DFT results

With DFT (r2SCAN), we obtain for Ga₃La₇ [P6₃mc, hexagonal] an average La Bader charge of 0.79 e and an average Ga Bader charge of -1.84 e.
Calculations on In₃PtPd₂La₃ [P6̄2m, hexagonal] with DFT (r2SCAN) yield a volume per atom of 24.2 A^3/atom.
Calculations on PbZn₅La₂ [Cmcm, orthorhombic] with DFT (r2SCAN) yield a Vzz(Pb) of -20.3 ×10²¹ V/m² and a quadrupole asymmetry parameter for lead of 0.37.
With r2SCAN+U, we obtain for tungsten pentoxide [P2/m, monoclinic] a formation energy of -2.08 eV atom⁻¹. Measurements on W2O5 (phase not stated) find a formation enthalpy of -1402.6 kJ/mol, or -2.0767 eV/atom (298 K).
With DFT (r2SCAN), we obtain for Ni₂Mg₂H₅ [P4/mmm, tetragonal] a magnetic moment of 0.00 μB/atom.
Calculations on Cu₂Sr₃O₄ [R3̄m, rhombohedral] with DFT (r2SCAN) yield a formation energy of -1.93 eV atom⁻¹.
With rev-vdW-DF2, we obtain for PdTeICl [P1̄, triclinic] a magnetic moment of 0.00 μB/atom.
With DFT (r2SCAN), we obtain for PtRhYCa [F4̄3m, cubic] a 4d-projected electron count per Y site in the occupied bands of 2.1, a barycentre of the filled part of the Y 4d band referenced to the Fermi energy of -2.61 eV, a 4d-projected electron count per Rh site in the occupied bands of 8.7, a barycentre of the filled part of the Rh 4d band referenced to the Fermi energy of -1.87 eV, a 5d-projected electron count per Pt site in the occupied bands of 9.2 and a barycentre of the filled part of the Pt 5d band referenced to the Fermi energy of -3.34 eV.
Calculations on AgYNa₂I₅Br [P1, triclinic] with DFT (r2SCAN) yield a Debye temperature from elastic wave velocities of 110.2 K.
With DFT (r2SCAN), we obtain for vanadium monoxide [Pmmn, orthorhombic] a formation energy of -2.23 eV atom⁻¹. Experiment gives VO (face-centred cubic, Fm-3m) a formation enthalpy of -431.8 kJ/mol (298 K).
With PBEsol ΔSCF, scaled to measurement, we obtain for Ca3Al2Hf2SiO12 [I-42d] an estimated energy of the first Ce³⁺ 4f–5d absorption band of 2.93 eV.
With r2SCAN, for the best-conducting or the mean polarisation, we obtain for W₂TaO₇F₂ [C2, monoclinic] a lowest plasmon energy for the most conductive or the average polarisation of 1.56 eV.
With DFT-PBEsol, we obtain for MgSiAs2 [Pna21] an ε(0) of 12.4.
Calculations on Pnma SrNbO3(101) on Pm-3m UO3(100), fit 3 with r2SCAN+rVV10 yield a shortest interatomic distance across the interface of 2.41 Å and a potential step due to the interface dipole of -3.58 eV.
Calculations on ordered Mg₀.₂Zn₀.₈Se [I4̄, tetragonal] with SevenNet-l3i5 (machine-learned potential) yield a GH of 18.48 GPa, a VRH Young's modulus of 49.76 GPa, a C11 of 73.76 GPa, a C12 of 40.88 GPa, a C13 of 46.75 GPa and a C33 of 68.52 GPa.
Calculations on ordered Hg₀.₂Mg₀.₈S₀.₂Se₀.₈ [R3m, rhombohedral] with hybrid DFT (HSE06) yield a calculated minimum direct band gap of 1.751 eV.
Calculations on VAl₂O₄ [Imma, orthorhombic] with hybrid DFT (HSE06) yield a calculated minimum direct band gap of 2.31 eV, a density of 4.15 g/cm3 and a signed distance to the hull of all other phases (positive above) of 14 meV/atom.
With r2SCAN+rVV10, we obtain for a random substitutional alloy of CdₓZn₁₋ₓS (x = 0.896) [P6₃mc, hexagonal] a ⟨dNN(Cd–S)⟩ of 2.53 Å and a ⟨dNN(Zn–S)⟩ of 2.35 Å.
Calculations on InTl₃F₆ [Fm3̄m, cubic] with r2SCAN shifted to the HSE06 gap yield a direct optical absorption onset E_onset at 10 μm⁻¹ of 3.85 eV, an absorption coefficient at 589 nm from direct transitions of 0.00 per μm and an ideal solar cell efficiency η (thickness L = 0.5 μm, direct absorption) of 0.6 %.
Calculations on Pd₆ZrSc [P4/mmm, tetragonal] with DFT (r2SCAN) yield an average Sc Bader charge of 1.66 e, an average Zr Bader charge of 1.81 e and an average Pd Bader charge of -0.58 e.
With SevenNet-0+D3(BJ) (machine-learned potential), we obtain for AcMgSiBr [R3̄m, rhombohedral] a volume per atom of 28.0 A^3/atom.
Calculations on Lu₄Sr₃O₉ [R3, rhombohedral] with DFT (r2SCAN) yield a phonon free energy Fph(50 K) of 51 meV/atom, a phonon free energy Fph(100 K) of 48 meV/atom, a phonon free energy Fph(200 K) of 35 meV/atom, a phonon free energy Fph(298 K) of 13 meV/atom, a phonon free energy Fph(600 K) of -94 meV/atom and a phonon free energy Fph(1000 K) of -292 meV/atom.
With DFT (r2SCAN), we obtain for Pt₃Zr [P6₃/mmc, hexagonal] a formation energy of -1.10 eV atom⁻¹.
Calculations on ScAgRbCl₅ [C2/c, monoclinic] with r2SCAN+rVV10 yield a conduction-band density-of-states effective mass of 1.6 m₀, an effective density of states in the conduction band at 300 K of 5.2e+19 cm⁻³, a gap to the next-higher conduction band of 0.18 eV, an effective mass of a hole (m*h) of 2.7 m₀, a mdh* of 2.4 m₀ and a valence band effective density of states Nv at 300 K of 9.1e+19 cm⁻³.
Calculations on CuNiI4 [C2] with r2SCAN+U+rVV10 yield a magnetic moment of 0.00 μB/atom.
With r2SCAN+rVV10, we obtain for SrLaAgS3 [Pnma] a 4d-projected electron count per Ag site in the occupied bands of 9.8, a band center ε_4d − E_VBM of occupied Ag states of -3.77 eV, a 5d-projected electron count per La site in the occupied bands of 1.8, a 4f-projected electron count per La site in the occupied bands of 0.2, a band center ε_4f − E_VBM of occupied La states of -1.50 eV and a 3p-projected electron count per S site in the occupied bands of 5.0.
Calculations on a random substitutional alloy of (NiₓMg₁₋ₓ)₂V₂O₇ (x = 0.75) [P2₁/c, monoclinic] with r2SCAN+U yield a formation energy of -2.16 eV atom⁻¹.
With DFT (r2SCAN), we obtain for 1T-chromium ditelluride a spin moment per Cr atom of 2.98 μB.
Calculations on PdHf₄ [I4/mmm, tetragonal] with DFT (r2SCAN) yield a misfit strain for the best symmetry-preserving match to diamond(001) of 10.9 %, a minimal coincident interface area with diamond(001) within 2% mismatch of 51 Å², a misfit strain for the best simple symmetry-preserving match to diamond(001) of 10.9 % and an in-plane strain ε at the optimal simple epitaxial match with diamond(001) of 10.9 %.
With MACE-MPA-0 (machine-learned potential), we obtain for IrCo5Pt2 [Amm2] a bulk modulus of 236 GPa.
Calculations on Ba5Pu2O12 [P-1] with DFT (r2SCAN) yield a conduction-band density-of-states effective mass of 21 m₀, an effective density of states in the conduction band at 300 K of 2.4e+21 cm⁻³, an energy difference from the first conduction band to the next with the same spin of 0.00 eV, an effective mass of a hole (m*h) of 5.7 m₀, a mdh* of 11 m₀ and a valence band effective density of states Nv at 300 K of 9.1e+20 cm⁻³.
With r2SCAN+rVV10, we obtain for MgCu₂(111) (Fd3̄m) on germanium telluride (111) (Fm3̄m) (remark: this method failed a lab check: work of separation) a work of interfacial separation of 1.52 J/m2.